r²SCAN+rVV10 shifted to the HSE06 gap predicts that triclinic C₂₀H₂₆N₄O₆S₂ [P-1, no. 2] has a calculated onset above band gap of 0.01 eV, an onset of direct absorption at 10 per μm of 3.02 eV, a direct absorption at 589 nm of 0.00 per μm and an efficiency of an ideal solar cell 0.5 μm thick by direct absorption of 4.3 %. HSE06 gives trigonal SrBi₂O₆ [P-31m, no. 162] (+3% equibiaxial strain in (10-10)) (remark: without LO-TO splitting) a top optical phonon of 586 cm⁻¹. PBEsol+DMFT predicts that MgCo3Al2 [P4/mmm] has a calculated band gap of 0.0 eV. r²SCAN predicts that MoCrNiRu [Pmmm] has a mean Bader charge (Mo) of 0.49 e, a mean Bader charge (Cr) of 0.67 e, a mean Bader charge (Ni) of -0.48 e and a mean Bader charge (Ru) of -0.69 e. r²SCAN gives Fe2Zn3 [I4/mmm] (remark: metallic, and in good metals electrons carry most of the heat) a bulk over shear modulus of 2.71, a longitudinal sound speed of 4.82 km/s, a transverse sound speed of 2.39 km/s, a mean sound speed of 2.69 km/s, a Debye temperature of 341 K and a minimum lattice thermal conductivity of 0.97 W/(m K). r²SCAN predicts that rhombohedral K₂Zn₃AcF₁₂ [R-3m, no. 166] has a states at Fermi level with spin-orbit coupling of 0.43 per eV per atom. r²SCAN+U gives Tl2PbPu3O12 [P-1] an electrons per atom (filled shells, Tl 6s) of 1.8, a band centre from the valence band top (filled shells, Tl 6s) of -2.77 eV, an electrons per atom (filled shells, Tl 6p) of 0.4, a band centre from the valence band top (filled shells, Tl 6p) of -2.92 eV, an electrons per atom (filled shells, Pb 6s) of 1.8 and a band centre from the valence band top (filled shells, Pb 6s) of -5.60 eV. r²SCAN gives tetragonal scheelite BiVO4 [I41/a] a calculated least direct gap of 2.49 eV. r²SCAN+rVV10 gives trigonal NaTlTcCl₆ [P-31c, no. 163] a band centre from the valence band top (filled shells, Cl 3p) of -2.29 eV. GGA-PBEsol predicts that Ba2NiLi [R3m] has a lowest optical phonon at the zone centre (negative if imaginary) of 43.14 cm⁻¹. r²SCAN predicts that monoclinic TiNbO₄ (001) [Cm, no. 8] (TiO-terminated, with 2 O beneath) has a work function of 5.4 eV. PET-OMat-S (machine-learned potential) predicts that Hf2SiO [P63/mmc] (+0.5% biaxial strain in the (0001) plane) has a lowest optical phonon at the zone centre (negative if imaginary) of 56.14 cm⁻¹. r²SCAN predicts that rhombohedral Cd₃Zn₂Te₅ [R3m, no. 160] (+3% strain applied along the [11-20] axis) has a calculated smallest direct gap of 1.113 eV. Experimentally, Zn0.40Cd0.60Te (alloy, F-43m) has a band gap of 1.84 eV (film, 4.5 K, exciton photoluminescence plus binding energy). r²SCAN predicts that orthorhombic ScMg₂ [Cmcm, no. 63] has a site moments (Sc) of 0.12 μB. r²SCAN predicts that Pd2PtS [Cmcm] has a bulk modulus of 143 GPa. r²SCAN predicts that rhombohedral Li₂Ca₆Sc₄O₁₁ [R3m, no. 160] (remark: the magnetic order is undecided) has a largest atomic moment of 0.29 μB, a magnetisation of 0.00 T, a size of the spin polarisation at Fermi level of 0.00 % and a lead of parallel spins over the best other order of -2 meV per magnetic atom. r²SCAN+U gives trigonal Ni₃AlO₆ [P-3m1, no. 164] an electrons per atom (filled shells, Ni 3d) of 8.1, a band centre from the Fermi level (filled shells, Ni 3d) of -3.86 eV, an electrons per atom (filled shells, Al 3p) of 0.6, a band centre from the Fermi level (filled shells, Al 3p) of -4.85 eV, an electrons per atom (filled shells, O 2p) of 5.0 and a band centre from the Fermi level (filled shells, O 2p) of -4.01 eV. r²SCAN+rVV10 predicts that Rb3Re2NCl10 [I4/mmm] has a hole mass (in the ab plane) of 13 m_e and a hole mass (along c) of 14 m_e. r²SCAN+rVV10 gives orthorhombic Ba₂LaGeSe₅ [Cmc2₁, no. 36] a quadrupole coupling size (Ge) of 40.2 MHz and a highest NQR line (Ge) of 6.60 MHz. r²SCAN+rVV10 gives MgTi₂O₄ spinel [Fd-3m, no. 227] (+2% equibiaxial strain in (110)) a density of states within about 0.4 eV of the Fermi level of 0.609 states/eV per atom. r²SCAN+U gives orthorhombic BaMn₂O₃ [Immm, no. 71] (temp. 300 K) a lattice thermal conductivity within one 100 nm grain (a) of 3.4 W/(m K), a lattice thermal conductivity within one 100 nm grain (b) of 4.0 W/(m K) and a lattice thermal conductivity within one 100 nm grain (c) of 2.7 W/(m K). AM05 predicts that S substituting for As (site 4 of 4) in In6AlP3As4 [Cm] (1 in 12) (remark: doubtful: it includes the strain energy of another functional's geometry) has a substitution energy of -1.2 eV. DD-RSH-CAM gives a F-for-Te substitution (F(Te)) in tetragonal AgCuCdSiTe₄ [I-4, no. 82] a transition level above valence band (+1/0) of 1.37 eV and a transition level below conduction band (+1/0) of 0.01 eV. r²SCAN gives orthorhombic CaYGa₂ [Amm2, no. 38] an elastic constant (C11) of 106 GPa, an elastic constant (C12) of 40.1 GPa, an elastic constant (C13) of 30.7 GPa, an elastic constant (C22) of 92.9 GPa, an elastic constant (C23) of 28.1 GPa and an elastic constant (C33) of 104 GPa.